Computed values

compound	space group	case	functional	computed energy gap [eV]	experimental value
tetragonal Ru₂Ge₃	-	-	revPBE	0.37	band gap = 0.34 eV (tetragonal high-temperature phase, high-temperature phase, gap derived from resistivity, resistivity vs temperature)
AlGa₃In₃As₇	No. 160	in the In₃Ga₃AlP₇ lattice	BEEF-vdW	0.51	-
ZnMgAsI	No. 164	-	r²SCAN	1.30	-
3R-MoSe₂	-	+0.75% uniaxial strain parallel to [112̄0]	B1WC	1.56	MoSe2 (R3m): optical gap = 1.54 eV (nanostructure, 1 layer, photoluminescence)
Nb₄Ti(001)	No. 12	8.3 Å slab	HSE	0.00	-
CoVGe₂	No. 129	(001) biaxial strain, ε = +1%	r2SCAN+SOC	0.00	-
InSc₃O	No. 221	uniaxially strained by +1.5% along [111], zero transverse strain	GGA-PBEsol	0.00	-
PdCdK₂O₄	No. 10	-	HSE	1.61	-
GaAl4P2As3	R3m	+5.4% shear strain between [11-20] and [0001]	revPBE0	2.42	-
CuKC₂	No. 131	-	HSE	3.09	-
SnTiSe2Te2	P3m1	-	HSE06+D3(BJ)	0.00	-
ferberite (WFeO₄)	-	-	revPBE	0.08	-